With r2SCAN, we obtain for Tl2SrTa2O7 (I4/mmm, No. 139) a calculated electronic band gap of 2.3 eV.
With evGW0@PBEsol, we obtain for CuBSeS (I212121, No. 24) ((1+1) SL) a calculated electronic band gap of 2.3 eV.
With HSE06, we obtain for Nd(SO4)(OH) (P21/c) (remark: 4f levels left out) a calculated electronic band gap of 7.4 eV.
With LDA, we obtain for Nb2GeAs3 (P-4m2) a calculated electronic band gap of 0.0 eV.
Calculations on SnZnSSe (P3m1, No. 156) (+2% equibiaxial strain in (0001)) with evGW0@r2SCAN yield a calculated electronic band gap of 1.5 eV.
With HSE06, we obtain for Ca2UF8 (I4/mmm) a calculated electronic band gap of 3.5 eV.
Calculations on CaBiSe2Br (C2/m) (+1.5% biaxial strain in the (001) plane, other dimensions held) with HSE06 yield a calculated electronic band gap of 2.2 eV.
Calculations on Zr5Zn4Ga (P4/mmm) with r2SCAN yield a calculated electronic band gap of 0.0 eV.
With LMBJ, we obtain for Lu4Se5S (Pm) a calculated electronic band gap of 2.4 eV.
With HSE06, we obtain for MgZn3O4 (P-4m2, No. 115) a calculated electronic band gap of 2.9 eV. In the lab, Mg0.25Zn0.75O (alloy, wurtzite, P63mc) shows a band gap of 3.8 eV (film, 300 K, optical absorption).
With PBEsol, we obtain for TmBi2O4I (P4/mmm, No. 123) a calculated electronic band gap of 0.0 eV.
With HSE06, we obtain for Hg3OsF6 (C2/m, No. 12) a calculated electronic band gap of 0.0 eV.
Calculations on La2GaAl2Ge (P-6m2, No. 187) with PBEsol yield a calculated electronic band gap of 0.0 eV.
Calculations on Mo2VSe5Te (Cm, No. 8) with rev-vdW-DF2 yield a calculated electronic band gap of 0.0 eV.
Calculations on Ni2In-type CaF2 (P63/mmc) with an optimally tuned hybrid yield a calculated electronic band gap of 11.2 eV. Measurements on CaF2 (Fm-3m) find a band gap of 12.1 eV (bulk).
With M11, we obtain for C8H10N2O6 (P1) a calculated electronic band gap of 9.7 eV.
With r2SCAN, we obtain for Sr2Pt4Ga3P (P-4m2, No. 115) a calculated electronic band gap of 0.0 eV.
Calculations on the (100) Pd3Au2AgSn6 surface (C2/m, No. 12) (6.6 Å slab) with HSE06 yield a calculated electronic band gap of 0.0 eV.
Calculations on RbTlCdBr6 (P312) with HSE06 yield a calculated electronic band gap of 2.7 eV.
Calculations on Sr2PdTiO6 (I4/m, No. 87) with HSE06 yield a calculated electronic band gap of 2.3 eV.
With PBE+D3, we obtain for rock-salt europium(II) selenide (Fm-3m, No. 225) a calculated electronic band gap of 0.0 eV. In the lab, EuSe (Fm-3m) shows a band gap of 1.8 eV (NaCl structure, 4f7 to 4f6(5d6s)1 gap).
Calculations on MgScTa (I4mm) (on the lattice of MgScZr) with LDA+SOC yield a calculated electronic band gap of 0.0 eV.
Calculations on HfTiZnIn (P4mm, No. 99) (+2.4% biaxial (001) strain at constant perpendicular cell length) with r2SCAN yield a calculated electronic band gap of 0.0 eV.
With HSE06, we obtain for BaLa2MgS5 (I4/mcm) a calculated electronic band gap of 2.3 eV.
With HSE06, we obtain for Cs3NdPm2Te6 (C2/m, No. 12) (remark: 4f levels left out) a calculated electronic band gap of 1.9 eV.
Calculations on monoclinic tungsten dioxide (P21/c, No. 14) with r2SCAN+U yield a calculated electronic band gap of 0.8 eV.
Calculations on Na4H4TeS3 (P1, No. 1) with PBE0 yield a calculated electronic band gap of 2.4 eV.
With r2SCAN+rVV10, we obtain for SrYS2 (P4/nmm, No. 129) a calculated electronic band gap of 0.0 eV.
Calculations on CdAl4As4Se (R3m, No. 160) with GW (G0W0@r2SCAN) yield a calculated electronic band gap of 2.6 eV.
With HSE06, we obtain for Sr4FePtO8 (Cmmm, No. 65) a calculated electronic band gap of 0.0 eV.
Calculations on C8H20AuF6N4P (C2/m, No. 12) with HSE06 yield a calculated electronic band gap of 4.7 eV.
With r2SCANh, we obtain for Ga3AlP2As2 (Pmm2, No. 25) a calculated electronic band gap of 2.0 eV.